Computed values

Q: What does PET-MAD-S 1.6 (machine-learned potential) give for hcp Re (P63/mmc) (+1.2% biaxial strain in the (0001) plane)?
A: The lowest optical phonon frequency at Γ (imaginary shown as negative) is 109.9 cm⁻¹.

Q: What does DFT-r2SCAN give for Ti₄Ru (I4/m)?
A: The net spin moment is 0.00 μ_B/atom.

Q: What does DFT-PBEsol give for ThSc₃PbBi₃ (R3m)?
A: The ω_log is 11.0 meV and the twice the first moment of the Eliashberg function α²F(ω) is 37 meV².

Q: What does G0W0 with the Bethe-Salpeter equation (from r²SCAN) give for LiSiBO₄ (I-4)?
A: The lowest zero-momentum exciton energy E_X (G0W0/BSE) is 9.60 eV and the calculated exciton binding energy E_b accounted for in the optical band gap is 1.23 eV.

Task: estimate the DFT-PBEsol result for AuCu3-type ScIn3 (Pm-3m).
Answer: volume per atom 22.1 Å3/atom
Experiment gives it a volume of 22.18 Å³/atom (diffraction).

Q: What does RPBE give for B₂AsSb (R3m) (uniaxial strain ε = +1.5% along [0001])?
A: The electron band mass is 0.31 m_e.

Task: estimate the VASP (PBEsol with hybrid band edges) result for ZnSe with 10% ZnS, doped with 10^16 cm⁻³ N, grown at 1000 °C with anion share 0.
Answer: log10 hole carrier concentration (cm-3) 15.31, log₁₀ of the concentration of compensating charges in cm⁻³ 15.9 and dopant supersaturation -0.964 eV

Q: What does DFT-PBEsol give for Mg3Tl (Fm-3m)?
A: The net spin moment is 0.00 μ_B/atom.